Calculated properties

At the r²SCAN level, BaCa3(O2)4 (space group P2/c) shows an average volume per atom of 13.7 Å3/atom.

According to r²SCAN, MgGe₂O₅ (space group No. 63) has a magnetic moment per atom of 0.00 μB per atom.

According to MACE-MPA-0 (machine-learned potential), Mg4ZnS2Te3 (space group Imm2) has a bulk elastic modulus of 43 GPa.

According to r²SCAN with HSE06 band edges, a substitutional sulfur impurity at the oxygen site (S(O)) in lithium ditungstate (Li₂W₂O₇) (space group No. 2) (Wyckoff 2i, at 0.08 0.71 0.87 in direct coordinates) (remark: further charges may be stable) has a trap level Et − Ev (4+/2+) of 1.82 eV, a trap depth Ec − Et (4+/2+) of 3.29 eV, a trap level Et − Ev (2+/0) of 1.86 eV and a trap depth Ec − Et (2+/0) of 3.25 eV.

At the r²SCAN level, ZnAl2Se3S (space group P1) shows a constant-volume specific heat (Cv, 298 K) of 0.403 J/g·K.

At the r²SCAN level, a substitutional zirconium impurity at the lanthanum site (Zr(La)) in glassy O₆₀La₂₀Al₂₀ (site-averaged, EF at the VBM, referenced to ω-Zr and dhcp La) (remark: the same calculation in HSE06 failed its lab check; a learned potential made the glass) shows a formation energy for q = +1 of -1.69 eV, a formation energy for q = 0 of 1.98 eV and a formation energy for q = -1 of 5.97 eV.

According to r²SCAN, a (101)-oriented surface of FeB-type YPt has a γ_surf of 1.31 J m⁻².

At the r²SCAN level, ScZr₂Zn₃ (space group No. 123) shows a single-crystal elastic constant C11 of 133 GPa, a single-crystal elastic constant C12 of 83.1 GPa, a single-crystal elastic constant C13 of 90.4 GPa, a single-crystal elastic constant C33 of 128 GPa, a single-crystal elastic constant C44 of 74.1 GPa and a single-crystal elastic constant C66 of 71.7 GPa.

At the r²SCAN+D3(BJ) level, ZrSn₂S₅Se (space group No. 156) shows a computed energy band gap of 0.80 eV.

According to r²SCAN, UCoSbH₂ (space group No. 194) has a shortest Co–H distance of 1.58 Å, a shortest Co–Sb distance of 2.47 Å and a shortest U–H distance of 2.53 Å.

At the r²SCAN level, La₃AlTiS₇ (space group No. 173) shows an average volume per atom of 23.2 Å3/atom.

According to HSE, Sr₂InTcO₆ (space group No. 14) has a computed energy band gap of 1.35 eV.

At the r²SCAN level, CaHgO₂ (space group No. 166) (at 600 kelvin) shows a lattice thermal conductivity of 7.6 W/mK, an isotopically pure κph of 7.7 W/mK, a polycrystalline lattice thermal conductivity (100 nm grain size) of 5.7 W/mK, a lattice thermal diffusivity of 3.3 mm²/s, a volumetric specific heat at constant volume of 2.28 MJ/(m³ K) and a heat-capacity-weighted relative anharmonic linewidth (% of phonon frequency) of 5.3.

At the r²SCAN+rVV10 shifted to the HSE06 gap level, Cs₂PbPuSe₄ (space group No. 10) shows a static refractive index n(0) of 2.69, an ε_inf of 7.25, a real refractive index (589 nm) of 2.60, a Δn(λ → ∞) of 0.456, a birefringence at 589 nm of 0.086 and a threshold energy for direct absorption of 1 per micrometer of 1.06 eV.

At the r²SCAN level, Sr₃MnGe₄As₂ (space group No. 164) shows a maximum magnetic moment on an individual atom of 4.06 μ_B, a μ0M of 0.00 T, a magnitude of the spin polarization at the Fermi level of 0.00 % and a FM stabilisation energy against the most favourable competing order of -314 meV per magnetic atom.

According to r²SCAN + spin-orbit coupling, Bi₂HgF₁₂ (space group No. 2) has a spin splitting of the valence band of 0.00 meV, a VB spin-splitting coefficient α of 0.00 eV Å, a SOC-induced conduction-band spin splitting of 0.00 meV and a linear spin-splitting coefficient of the conduction band of 0.00 eV Å.

At the r²SCAN level, CoNi₂Pt₈ (space group No. 12) shows an average volume per atom of 14.3 Å3/atom.

At the GGA-PBEsol level, Heusler MnCo₂Ge shows a formation energy per atom of -0.28 eV per atom. When MnCo2Ge (Fm-3m) is measured, the formation enthalpy is -127 kJ/mol (at 298 K, by direct synthesis calorimetry).

At the r²SCAN level, copper iron selenide (CuFeSe₂) (space group No. 111) shows an average Bader charge of Cu of 0.39 e, an average Bader charge of Fe of 1.00 e and an average Bader charge of Se of -0.69 e.

At the GGA-PBEsol level, Ge₆SSe₄Te (space group No. 156) shows a computed largest Eg near the Fermi energy of 0.228 eV and a computed energy separation between the highest filled and lowest empty states of 0.228 eV.

At the r²SCAN level, a neutral Bi vacancy in Ca8Ag2Bi (space group C2/m) (Bi-rich) (remark: Another defect let the crystal relax to a form that is 14 meV per atom lower, so the crystal is unstable at 0 K, and these numbers are for the undistorted form) shows an energy of formation of 2.76 eV.

At the HSE level, In on Si's site next to interstitial C in diamond cubic Si (space group Fd-3m) shows a total magnetisation (charge state 0) of 1 μ_B and a total magnetisation (charge state -1) of 0 μ_B.

According to rVV10, CuGaSb (space group No. 107) (remark: without LO-TO splitting) has a highest-frequency Γ mode without LO–TO splitting of 118 cm⁻¹.

According to r²SCAN, Rh₄Pb₅ (space group No. 69) has an abs. cross section per particle volume (small sphere in water, 400–700 nm) of 14 μm²/μm³ and an abs. cross section per particle volume (small sphere in water, 700–1350 nm) of 3.1 μm²/μm³.

At the r²SCAN+U level, ScVF7 (space group Cmcm) shows a shortest V–F distance of 1.74 Å and a shortest Sc–F distance of 2.03 Å.

According to r²SCAN, the dilute limit of Ag doping in ZrSi2-type hafnium digermanide (remark: it replaces Ge) has a ΔH_soln (at solute saturation) of 0.24 eV and a ΔV of -0.5 Å³ per solute atom.

According to r²SCAN, Mg₂NbNi₃Sb₃ (space group No. 9) has a single-crystal elastic constant C11 of 205 GPa, a single-crystal elastic constant C12 of 62.5 GPa, a single-crystal elastic constant C13 of 64.0 GPa, a single-crystal elastic constant C22 of 205 GPa, a single-crystal elastic constant C23 of 65.5 GPa and a single-crystal elastic constant C33 of 204 GPa.

At the spin-polarised G0W0 from r²SCAN (with r²SCAN+U's spin-orbit coupling added) level, calcite-type vanadium borate (start: r²SCAN) shows an energy separation between spin-up and spin-down conduction band minima from single-shot GW on r2SCAN with SOC of 1.32 eV and a r2SCAN+G0W0+SOC separation between the conduction band edge and the lowest unoccupied d state of 0.00 eV.

According to r²SCAN with HSE06 band edges, As on Zn's site in Zn4O(AsO4)2 (space group P21/c) (site 4e at 0.4 0.02 0.85, in the growth that favours it most) (remark: further charges may be stable) has a formation energy at the VBM for charge state +1 of -0.88 eV.

According to GGA-PBEsol, ScAlTa₂O₈ (space group No. 65) has a transverse wave speed cT in a polycrystalline solid of 3.903 km/s and a θD from the mean sound velocity of 581.8 K.

According to GGA-PBEsol, a substitutional tin impurity at the antimony site (Sn(Sb)) in Na₂ScSbSe₄ (space group No. 10) (1 of 4 replaced) (remark: doubtful) has a total spin magnetic moment of the cell of 0.190 μ_B and a maximum spin magnetic moment on a single atom of 0.033 μ_B.

According to r²SCAN, AgSeF₆ (space group No. 149) has a T_vis of a 10 nm film of 95 %, a width of the hyperbolic region of 0.02 eV and an average interband ε₂ between 800 and 2500 nm of 2.6.